| Crystal | Space group | Case | Functional | Result | measured |
|---|---|---|---|---|---|
| Ga1 O3 Rh1(10-14) slab | #148 | top layer O, then 2 O | DFT (r2SCAN) | theoretical gap at face 0.20 eV | - |
| Ba2 Cr1 N3 | #63 | - | DFT (r2SCAN) | mean Bader charge (Ba) 1.40 e; mean Bader charge (Cr) 1.68 e; mean Bader charge (N) -1.49 e | - |
| Ga2 Ir2 Sr1 | #129 | - | DFT (r2SCAN) | states at the Fermi level per eV per atom of its element (Sr 4d) 0.19; states at the Fermi level per eV per atom of its element (Ir 5d) 0.36; states at the Fermi level per eV per atom of its element (Ga 4s) 0.049; states at the Fermi level per eV per atom of its element (Ga 4p) 0.28 | - |
| As2 Cu1 Fe1 Sr1 | #119 | - | DFT (r2SCAN) | formation energy -0.6 eV per atom | - |
| Al3 N1 O3 | #62 | - | DFT (r2SCAN) | elastic constant (C44) 198 GPa; elastic constant (C55) 203 GPa; elastic constant (C66) 95.0 GPa | - |
| Cu1 Ru5 Sc6 | #71 | - | DFT (r2SCAN) | volume 16 Å³ per atom | - |
| hexagonal palladium silicide | - | under biaxial strain of -1% in the (11-20) plane | PET-OMAD-S (machine-learned potential) | volume 14 Å³ per atom | unstrained Pd2Si (P-62m): volume = 13.94 Å³/atom (diffraction) |
| Au3 C3 Nb2 Zr4 | #15 | - | DFT (r2SCAN) | theoretical band gap with spin-orbit coupling 0.00 eV | - |